We ran r²SCAN on Pt2Zr3Si4 [C2/m, monoclinic] and found that its volume per atom is 17 Å3/atom.
When PtZr3C [Cmcm, orthorhombic] is calculated with r²SCAN, the rigidity modulus is 80.2 GPa, the elastic modulus (E) is 207 GPa, the Poisson coefficient is 0.29, the crystallographic density D_x is 9.02 g cm⁻³, the bulk modulus B is 164 GPa and the elastic anisotropy index Aᵁ is 0.14.
We ran r²SCAN on AuRh2Y2 [P4/mbm, tetragonal] and found that its density of electronic states at ε_F is 0.55 per eV per atom.
We ran r²SCAN with HSE06 band edges on a missing O atom in H-lanthanum borate [P21/m, monoclinic] (2e (0.83, 0.25, 0.88), under optimal growth conditions for forming this defect) and found that its defect formation energy of the +2 charge state for E_F at the valence band edge is -5.53 eV, its defect formation energy of the +1 charge state for E_F at the valence band edge is -1.58 eV, its defect formation energy of the 0 charge state for E_F at the valence band edge is 1.74 eV, its defect formation energy of the -1 charge state for E_F at the valence band edge is 6.93 eV and its defect formation energy of the -2 charge state for E_F at the valence band edge is 12.45 eV.
When O on N's site in Y2(CN2)3 [C2/m] (site 4i at 0.01 0 0.24) is calculated with DD-RSH-CAM, the transition level (+/-) above E_v is 3.72 eV and the transition level (+/-) below E_c is 0.81 eV.
We ran r²SCAN+rVV10 on InCaCsCl6 [P312, trigonal] and found that its theoretical smallest valence-to-conduction band separation at the same k-point is 4.54 eV.
When Se-site F in chalcopyrite copper indium diselenide [I-42d, tetragonal] is calculated with HSE (remark: further charges may be stable), the donor level (+/0) above E_v is 0.86 eV and the donor level (+/0) below E_c is 0.00 eV.
We ran r²SCAN+rVV10 on 99Ru Mössbauer spectroscopy of RuK2ONBr5 [Pnma, orthorhombic] and found that its Ru Mössbauer shift δ (w.r.t. Ru metal) is -0.39 mm/s, its Mössbauer quadrupole coupling of ruthenium is 0.27 mm/s, its zz component of the Ru electric-field-gradient tensor in its principal axis system is 3.55 ×10²¹ V/m² and its η_Q(Ru) is 0.08.
We ran HSE on AgRhF5 [C2/c] and found that its electronic contribution to the dielectric constant is 5.00, its real part of the refractive index is 2.24, its birefringence is 0.991, its reflectance in the transparent region below the gap is 0.146 and its electronic polarizability volume is 13.8 Å³ per formula unit.
We ran r²SCAN on Sn3Nb2Sc4N3 [C2/c, monoclinic] and found that its Sn 5p orbital occupancy per atom is 2.8, its occupied Sn 5p band center relative to the Fermi level is -3.35 eV, its N 2p orbital occupancy per atom is 4.1 and its occupied N 2p band center relative to the Fermi level is -5.16 eV.
We ran optB88-vdW on the (11-20) surface of In5Te2Se2S [R3m, rhombohedral] (thickness t = 8.3 Å) (remark: doubtful: it includes the strain energy of another functional's geometry) and found that its surface formation energy is 0.3 J/m2.
We ran r²SCAN on LiCd2GaS4 [I-42m] and found that its lowest q = 0 optical phonon frequency ν_opt (minus sign if imaginary) is 67.52 cm^-1.
We ran GGA-PBEsol on PbCdSSe [P3m1] and found that its theoretical bandgap is 1.2 eV.
We ran r²SCAN on Fe4WNb [P-3m1, trigonal] and found that its spontaneous magnetization is 1.41 T and its spin polarization at the Fermi level is 29 %.
We ran r²SCAN-L on SnAu [Cmcm, orthorhombic] and found that its average DOS within approximately ±0.2 eV of the Fermi level is 0.447 states/eV per atom and its mean Fermi speed is 10.44 10⁵ m/s.
When Ag2FeLa6 [P21/c, monoclinic] is calculated with r²SCAN, the zz component of the Fe electric-field-gradient tensor in its principal axis system is 1.90 ×10²¹ V/m², the η_Q(Fe) is 0.25, the zz component of the Ag electric-field-gradient tensor in its principal axis system is -2.48 ×10²¹ V/m² and the η_Q(Ag) is 0.84.
When Rb2NbPdS4 [Fddd] is calculated with r²SCAN+rVV10, the magnetization M is 0.0 μ_B/atom.
When HfSnO3 [R-3c] (no spin) is calculated with HSE, the theoretical smallest valence-to-conduction band separation at the same k-point is 2.92 eV and the crystallographic density D_x is 8.40 g cm⁻³.
When LiAlO2 [I-42d] is calculated with r²SCANh, the volume per atom is 10 Å3/atom. Experimentally, LiAlO2 (P41212) has a volume of 10.52 Å³/atom (diffraction).
We ran r²SCAN on In4Au2Yb [P21/m, monoclinic] and found that its In 5s orbital occupancy per atom is 1.1, its occupied In 5s band center relative to the Fermi level is -5.77 eV, its In 5p orbital occupancy per atom is 2.1 and its occupied In 5p band center relative to the Fermi level is -3.38 eV.
We ran r²SCAN with HSE06 band edges on a missing Mg atom in MgCu2O4 [I41/a, tetragonal] (in equilibrium with the competing phases the host would decompose into) (remark: further charges may be stable) and found that its defect formation energy of the +2 charge state for E_F at the valence band edge is 2.50 eV, its defect formation energy of the 0 charge state for E_F at the valence band edge is 4.24 eV and its defect formation energy of the -2 charge state for E_F at the valence band edge is 6.63 eV.
We ran r²SCAN and r²SCAN+rVV10 on ordered InSe0.75S0.25 [P63mc, hexagonal] and found that its maximum Pockels coefficient r_max is 0.38 pm/V, its maximum electro-optic figure of merit n³r is 7.00 pm/V and its largest electro-optic n³r normalised to the permittivity along the field is 0.91 pm/V.
We ran r²SCAN+rVV10 on Cd2Sn2SbP3 [C2] (at 600 K) and found that its frequency at 50% cumulative lattice thermal conductivity for 100 nm grains is 42 cm^-1 and its frequency at 90% cumulative lattice thermal conductivity for 100 nm grains is 105 cm^-1.
When holes in Ba5ZrN4F2 [Amm2] is calculated with r²SCAN+SOC (remark: The undoped crystal's own electrons and holes change the coefficient by 10 μV/K or more up to 10¹⁸ per cm³ at 900 K, and the second set's often at heavier doping and lower temperature too. Those values hang on the gap, and on giving electrons and holes the same relaxation time. r2SCAN usually makes a gap too narrow. HSE06 gives these bands a gap of 1.81 eV), the S (300 K, doping 1e+18 cm⁻³) is 593 uV/K, the S (300 K, doping 1e+19 cm⁻³) is 395 uV/K, the S (300 K, doping 1e+20 cm⁻³) is 203 uV/K and the S (300 K, doping 1e+21 cm⁻³) is 76 uV/K.